Crystal; Symmetry; System; Method; Result; observed
cubic perovskite AgZnF3; -; -; PBE; formation enthalpy -1.71 eV atom⁻¹; -
SrSn3F8 (strontium tin fluoride); P4mm; -; the Bethe-Salpeter equation (on r2SCAN's bands); "S1 exciton binding energy (BSE) 0.608 eV; E(first bright exciton) − E(S1) 0.000 meV; splitting between the lowest singlet and the first non-dark singlet 0.000 meV; total oscillator strength of the lowest bright exciton 2.62 per nm³; first bright exciton's oscillator strength in its most strongly absorbed polarisation 3.9 per nm³; E(S1) − E(T1) 330.1 meV"; -
HfZrS4; Cmmm; -; HSE06@PBE; calculated direct gap Eg,dir 1.252 eV; -
P4O6; P21/m; -; HSE06; calculated bandgap energy 4.82 eV; -
PdPt4SnP (palladium platinum tin phosphide); P4/mmm; -; r2SCAN; volume per atom 15.8 A^3/atom; -
HgZnSe2 (mercury zinc selenide); P3m1; (11-20) face, 4.1 Å film; PBE; surface electron affinity χ 3.76 eV; -
YbBe2N2 (ytterbium beryllium nitride); P-3m1; -; r2SCAN; "highest magnetic moment on any atom 0.11 μB; saturation magnetic polarisation Js 0.02 T; Fermi-level spin polarization magnitude 78 %; magnetic energy difference ΔE = E_other − EFM (lowest-energy other order) 2 meV per magnetic atom"; -
Fe2O3 (diiron trioxide); C2; -; r2SCAN+U; formation enthalpy -1.66 eV atom⁻¹; Fe2O3 (trigonal, R-3c): formation enthalpy -822.2 kJ/mol (293 K)
rutile tin(IV) oxide; P4_2/mnm; -1% uniaxial strain along [001]; PBEsol; "lattice parameter a 4.791 angstrom; c-axis lattice parameter 3.184 angstrom; density ρ 6.848 g/cm^3; average nearest-neighbor distance 2.065 angstrom; distance from oxygen to the closest atom in its first coordination shell 2.065 angstrom; longest O bond length in the first coordination shell 2.072 angstrom"; "unstrained SnO2 (P42/mnm): a = 4.72, c = 3.18 Å (powder, room-temperature XRD); unstrained SnO2 (cassiterite, P42/mnm): density 6.95 g/cm³ (single crystal)"
MnZnSb; P21/m; -; r2SCAN+rVV10; "density ρ 7.24 g/cm^3; E_hull (compound itself excluded from the hull) 34 meV per atom; E_coh per atom 2.78 eV atom⁻¹; electronic density of states at the Fermi level N(EF) 0.39 per eV per atom"; MnZnSb (ZrSiSe type, P4/nmm): density 7.11 g/cm³ (refined occupancies Mn 0.889, Zn 0.942, X-ray diffraction)
zinc-blende BeSe; F-43m; -; PBEsol; volume per atom 16.9 A^3/atom; -
YRh2In; Fm-3m; -; r2SCAN; "density ρ 9.47 g/cm^3; E_hull (compound itself excluded from the hull) -44 meV per atom; E_coh per atom 5.16 eV atom⁻¹; electronic density of states at the Fermi level N(EF) 0.25 per eV per atom"; -
antiperovskite Na3OCl; -; -; r2SCAN+rVV10; formation enthalpy -1.68 eV atom⁻¹; -
Na2S2O7 (sodium pyrosulphate); C2; -; PBEsol; density ρ 2.45 g/cm^3; Na2S2O7 (P-1): density 2.658 g/cm³ (298 K)
LaYBr6; R3; -; HSE06; calculated direct gap Eg^dir 5.27 eV; -
PbNb6S8 (lead niobium sulfide); P-3; -; r2SCAN+rVV10; formation enthalpy -1.23 eV atom⁻¹; -